formula	cell volume V (measured) [Å³]
Ti6Tl5AgSe27 (P31c, 78 atoms per cell, 175 K, diffraction)	2008
MnPt5As (tetragonal MgPt5As-type, P4/mmm, Z = 1, 300 K, single crystal X-ray diffraction)	109.6
C7H5I2O2Re (C2/m, Z = 4, 293 K, diffraction)	1082
ScFeGe (hexagonal Fe2P-type, P-62m, 9 atoms per cell, single crystal, powder X-ray diffraction)	144.2
MgCO3 (magnesite, R-3c, hexagonal axes, Z = 6, single crystal, X-ray diffraction)	279.1
Pd (Fm-3m, 4 atoms per cell, powder, X-ray diffraction)	58.84
TbH2 (Fm-3m, Z = 4)	144.4
CoAs2 (P21/c, 12 atoms per cell, diffraction)	185.1